When orthorhombic AuSc₃ [Immm, no. 71] is calculated with DFT (r2SCAN), the E_hull is 91 meV per atom, the cohesive energy is 4.32 eV atom⁻¹, the D(E_F) is 0.71 per eV per atom, the unrenormalised electronic heat capacity coefficient is 6.72 mJ/(mol K²), the density ρ is 6.34 g cm⁻³ and the E_form (SOC) is -0.469 eV atom⁻¹.

We ran DFT (r2SCAN) on monoclinic AuFeSb₄ [P2₁/c, no. 14] and found that its E_hull is 54 meV per atom, its cohesive energy is 3.02 eV atom⁻¹, its D(E_F) is 0.40 per eV per atom, its unrenormalised electronic heat capacity coefficient is 5.70 mJ/(mol K²), its density ρ is 8.85 g cm⁻³ and its E_form (SOC) is 0.017 eV atom⁻¹.

When trigonal GaGeO₃ [P-31m, no. 162] is calculated with r2SCAN, harmonic, at constant volume, the C_V(298 K) from r2SCAN harmonic phonons is 91.0 J/(mol K).

When tetragonal RhW [P4/mmm, no. 123] is calculated with PBEsol+DMFT, the Sommerfeld coefficient is 2.348 mJ/(mol K²).

When orthorhombic GeTa₂O₇ [Pnma, no. 62] is calculated with PET-MAD, harmonic, on a structure that the potential relaxed and DFT didn't, the MLIP ratio of the top to the bottom of the first phonon gap (1 if gapless) is 1.02, the vibrational zero-point energy calculated with a machine learning force field is 72.1 meV per atom and the harmonic lattice entropy at 298 K from ML force field phonons is 191 J/(mol K).

We ran DFT (r2SCAN) on Cu₉Al₄ alloyed with Sb at 6 of 16 Al positions (remark: it fails the test of stability) and found that its volume change on formation from the elements is -6.85 %, its enthalpy of formation is -0.0533 eV/atom and its E_hull (compound itself excluded from the hull) is 0.1020 eV/atom.

When PrCoSi [P4/nmm] is calculated with PBEsol+DMFT, the Sommerfeld coefficient is 8.802 mJ/(mol K²).

When Li2TiO3 (C2/c) is measured, the standard entropy is 21.93 cal/(mol K) (298 K). When beta-Li2TiO3 [C2/c] is calculated with DFT (r2SCAN), the vibrational entropy S_vib at T = 100 K is 14.4 J/(mol K), the vibrational entropy S_vib at T = 200 K is 54.0 J/(mol K), the vibrational entropy S_vib at T = 298 K is 93.0 J/(mol K), the vibrational entropy S_vib at T = 600 K is 181.8 J/(mol K) and the vibrational entropy S_vib at T = 1000 K is 254.4 J/(mol K).

When hexagonal Pt₃LiB [P-62m, no. 189] is calculated with DFT (r2SCAN), the E_hull is 0.0 meV per atom, the cohesive energy is 5.52 eV atom⁻¹, the D(E_F) is 0.32 per eV per atom, the unrenormalised electronic heat capacity coefficient is 3.80 mJ/(mol K²), the density ρ is 14.54 g cm⁻³ and the E_form (SOC) is -0.526 eV atom⁻¹.

When TiZn [P4/mmm] is calculated with DFT (r2SCAN), the E_hull is 0.0 meV per atom, the cohesive energy is 3.34 eV atom⁻¹, the D(E_F) is 0.50 per eV per atom, the unrenormalised electronic heat capacity coefficient is 2.38 mJ/(mol K²) and the density ρ is 6.12 g cm⁻³.

Measurements on ZrAl3 (I4/mmm) find a Sommerfeld coefficient of 2.7 mJ/(mol K²) (tetragonal) and a density of 4.098 g/cm³ (X-ray density). We ran DFT (r2SCAN) on D023 ZrAl3 [I4/mmm] and found that its E_hull is 0.0 meV per atom, its cohesive energy is 4.64 eV atom⁻¹, its D(E_F) is 0.24 per eV per atom, its unrenormalised electronic heat capacity coefficient is 2.28 mJ/(mol K²) and its density ρ is 4.15 g cm⁻³.

When cubic AlCu₄Sc [F-43m, no. 216] is calculated with DFT (r2SCAN), the E_hull is 0.0 meV per atom, the cohesive energy is 4.17 eV atom⁻¹, the D(E_F) is 0.12 per eV per atom, the unrenormalised electronic heat capacity coefficient is 1.62 mJ/(mol K²) and the density ρ is 6.62 g cm⁻³.

When rhombohedral Al₃FeTi₂ [R-3m, no. 166] is calculated with PBEsol+DMFT, the Sommerfeld coefficient is 25.836 mJ/(mol K²).

When Th2MnN3 (Immm) is measured, the density is 10.796 g/cm³ (U2CrN3 type, X-ray density, X-ray diffraction). When orthorhombic Th₂MnN₃ [Immm, no. 71] is calculated with DFT (r2SCAN), the E_hull is 0.0 meV per atom, the cohesive energy is 6.48 eV atom⁻¹, the D(E_F) is 0.25 per eV per atom, the unrenormalised electronic heat capacity coefficient is 3.54 mJ/(mol K²), the density ρ is 10.76 g cm⁻³ and the E_form (SOC) is -1.560 eV atom⁻¹.

We ran DFT (r2SCAN) on Ca2Cu7Zn [P-4m2] and found that its E_hull is 102 meV per atom, its cohesive energy is 3.33 eV atom⁻¹, its D(E_F) is 0.38 per eV per atom, its unrenormalised electronic heat capacity coefficient is 9.0 mJ/(mol K²) and its density ρ is 5.99 g cm⁻³.

When cubic Ni₆Y₁₂Te [Im-3, no. 204] is calculated with DFT (r2SCAN), the E_hull is 13 meV per atom, the cohesive energy is 4.60 eV atom⁻¹, the D(E_F) is 0.91 per eV per atom, the unrenormalised electronic heat capacity coefficient is 40.7 mJ/(mol K²), the density ρ is 5.50 g cm⁻³ and the E_form (SOC) is -0.403 eV atom⁻¹.

We ran PET-OMAD-S (machine-learned potential) on orthorhombic SnSi₃ [Cmcm, no. 63] and found that its lowest ω_opt(Γ) (< 0 if imaginary) is 49.02 cm^-1, its average linear CTE at 300 K is 3.440 ppm/°C, its Grüneisen parameter at 300 K is 0.478, its molar heat capacity at constant pressure and 300 K is 85.60 J/(mol K) and its entropy S at T = 298.15 K is 106.08 J/(mol K).

When Heusler InAu₂Y [Fm-3m, no. 225] is calculated with DFT (r2SCAN), the C_v(50 K) is 61.2 J/(mol K), the C_v(100 K) is 85.6 J/(mol K), the C_v(200 K) is 95.6 J/(mol K), the C_v(298 K) is 98.0 J/(mol K), the C_v(600 K) is 99.2 J/(mol K) and the C_v(1000 K) is 99.6 J/(mol K).

We ran DFT (r2SCAN) on monoclinic In₂Cu [C2/c, no. 15] and found that its E_hull is 56 meV per atom, its cohesive energy is 2.92 eV atom⁻¹, its D(E_F) is 0.34 per eV per atom, its unrenormalised electronic heat capacity coefficient is 2.43 mJ/(mol K²) and its density ρ is 8.30 g cm⁻³.

When hexagonal InSc₂Se [P6₃/mmc, no. 194] is calculated with PBEsol, harmonic, the top-to-bottom frequency ratio of the lowest-lying gap in the PBEsol phonon spectrum (1 when there is no gap) is 1.07, the harmonic ZPVE at the GGA-PBEsol level is 30.2 meV per atom and the vibrational entropy at 298 K (PBEsol) is 144.4 J/(mol K).

In the lab, Ag2CaGe2 (I4/mmm) shows a volume of 20.49 Å³/atom (diffraction). We ran DFT (r2SCAN) on tetragonal Ag₂CaGe₂ [I4/mmm, no. 139] and found that its V(300 K) is 20.73 Å³/atom, its crystal density (300 K) is 6.43 g cm⁻³, its static-lattice bulk modulus is 73 GPa, its incompressibility at 0 K is 71 GPa, its incompressibility at 300 K is 68 GPa and its Cp at 300 K is 125.5 J/(mol K).

We ran DFT (r2SCAN) on Cu₉Al₄ alloyed with Ag at 4 of 36 Cu positions and found that its volume change on formation from the elements is -3.42 %, its enthalpy of formation is -0.196 eV/atom and its E_hull (compound itself excluded from the hull) is 0.018 eV/atom.

We ran r2SCAN+rVV10 on orthorhombic La₂Te₄SeS [Amm2, no. 38] and found that its cohesive energy is 4.49 eV atom⁻¹, its D(E_F) is 0.16 per eV per atom, its unrenormalised electronic heat capacity coefficient is 2.96 mJ/(mol K²), its density ρ is 6.37 g cm⁻³ and its E_form (SOC) is -1.458 eV atom⁻¹.

We ran HSE06, harmonic, at constant volume on Magnéli phase V₅O₉ and found that its HSE06 harmonic constant-volume heat capacity C_V at 298 K is 252 J/(mol K).

When monoclinic IrPd₃Na₄O₈ [C2/m, no. 12] is calculated with DFT (r2SCAN), the E_hull is 58 meV per atom, the cohesive energy is 4.02 eV atom⁻¹, the D(E_F) is 0.07 per eV per atom, the unrenormalised electronic heat capacity coefficient is 2.7 mJ/(mol K²), the density ρ is 6.37 g cm⁻³ and the E_form (SOC) is -1.129 eV atom⁻¹.

We ran DFT (r2SCAN) on BaLaAg3 [Cmcm] and found that its E_hull is 29 meV per atom, its cohesive energy is 3.17 eV atom⁻¹, its D(E_F) is 0.62 per eV per atom, its unrenormalised electronic heat capacity coefficient is 7.30 mJ/(mol K²) and its density ρ is 6.81 g cm⁻³.

We ran DFT (r2SCAN) on rhombohedral Sn₂Pd₇Sr₃ [R-3m, no. 166] and found that its E_hull is 48 meV per atom, its cohesive energy is 4.03 eV atom⁻¹, its D(E_F) is 0.41 per eV per atom, its unrenormalised electronic heat capacity coefficient is 11.5 mJ/(mol K²), its density ρ is 8.24 g cm⁻³ and its E_form (SOC) is -0.643 eV atom⁻¹.

We ran DFT (r2SCAN) on Sc2RuSn [P4/mmm] and found that its E_hull is 34 meV per atom, its cohesive energy is 5.05 eV atom⁻¹, its D(E_F) is 0.28 per eV per atom, its unrenormalised electronic heat capacity coefficient is 2.68 mJ/(mol K²), its density ρ is 6.52 g cm⁻³ and its E_form (SOC) is -0.645 eV atom⁻¹.

When hexagonal MoNbCN [P-6m2, no. 187] (4/4 superlattice) is calculated with PBEsol+DMFT, the Sommerfeld coefficient is 7.240 mJ/(mol K²).

We ran r2SCAN+rVV10 on Ga₀.₃Si₀.₁₁Te₀.₅₉ glass (remark: a learned potential made the glass) and found that its phonon contribution to the entropy at 300 K is 5.09 k_B per atom and its zero-point energy is 25.7 meV per atom.

When monoclinic PdNi₂F₈ [C2/m, no. 12] is calculated with r2SCAN+U, the vibrational entropy S_vib at T = 50 K is 15 J/(mol K), the vibrational entropy S_vib at T = 100 K is 60 J/(mol K), the vibrational entropy S_vib at T = 200 K is 160 J/(mol K), the vibrational entropy S_vib at T = 298 K is 242 J/(mol K), the vibrational entropy S_vib at T = 600 K is 414 J/(mol K) and the vibrational entropy S_vib at T = 1000 K is 549 J/(mol K).

We ran DFT (r2SCAN) on Ca2CuZn2P3 [P63/mmc] and found that its C_v(50 K) is 43.2 J/(mol K), its C_v(100 K) is 110.4 J/(mol K), its C_v(200 K) is 166.4 J/(mol K), its C_v(298 K) is 183.2 J/(mol K), its C_v(600 K) is 195.2 J/(mol K) and its C_v(1000 K) is 197.6 J/(mol K).